rock-salt HfN (space group Fm-3m), +5.4% shear strain between [001] and [110]; HSE06 hybrid DFT; lowest optical-branch frequency at the BZ center (negative for an imaginary mode) 504.2 1/cm
Al1 Ba1 Mg3 (space group P21/m, #11); r2SCAN meta-GGA; Re ε_r at 633 nm wavelength -9.1; imaginary part of the dielectric function at 633 nm 26
HfSnTe4 (space group Cmc21); r2SCAN+rVV10 and r2SCAN (remark: signs depend on the cell's orientation); piezoelectric charge coefficient d15 2.5 pC/N; piezoelectric charge coefficient d24 18.0 pC/N; piezoelectric charge coefficient d31 -0.6 pC/N; piezoelectric charge coefficient d32 4.0 pC/N; piezoelectric charge coefficient d33 1.8 pC/N
Au3Cu/3C-SiC(110) contact; r2SCAN with HSE06 band edges (remark: this method failed its lab check); electron Schottky barrier 0.62 eV; hole Schottky barrier 1.60 eV
2D heterostructure ScOBr/In2Se3-tet; r2SCAN+rVV10 with HSE06 band edges (remark: this method failed a lab check: barrier for holes); valence band discontinuity ΔE_v (positive if higher in In2Se3-tet) 2.63 eV
Au3 In1 (space group Pm-3m, #221); r2SCAN meta-GGA; average volume per atom 18.4 Å^3/atom [measured: Au3 In1 (Pmmn): volume = 17.98 Å³/atom (diffraction)]
C13H19N3O2 (space group P21, #4); r2SCAN + spin-orbit coupling; energy separation of the spin-split valence bands 0.00 meV; SOC-induced conduction-band spin splitting 0.00 meV
a-Ge40Sb20Se40; r2SCAN+rVV10 (remark: a learned potential made the glass); mass density 5.151 g cm⁻³; Young's modulus (Y) 33.901 GPa; mean coordination number (MCN) 3.053; avg. bond length 2.560 Å; formation energy E_f -0.059 eV atom⁻¹
Co9 Fe1 V2 (space group P4/mmm, #123); r2SCAN meta-GGA; V_zz at the V nucleus -0.14 ×10²¹ V/m²; vanadium electric field gradient (EFG) asymmetry parameter 0.00; magnitude of C_Q(V) 0.171 MHz; highest-frequency V NQR line 0.037 MHz; V_zz at the Fe nucleus 0.54 ×10²¹ V/m²; iron electric field gradient (EFG) asymmetry parameter 0.00
triclinic cobalt(II) metavanadate(0 1 0) slab, terminated by O (out of 3 O) over 2 O (out of 3 O) and V, from the bulk band edges; HSE06 hybrid DFT; VBM depth below vacuum 7.93 eV
Co1 Fe7 (space group R-3m, #166); DFT-LDA; magnetization M 2.22 μ_B/atom
Cl2 O11 Pu2 Te4 (space group P-1, #2); r2SCAN shifted to the HSE06 gap; refractive index n (λ → ∞) 2.01; electronic contribution to the dielectric constant 4.04; real refractive index (589 nm) 2.07; long-wavelength birefringence 0.158; birefringence value (Δn) at λ = 589 nm 0.184; Abbe's number 19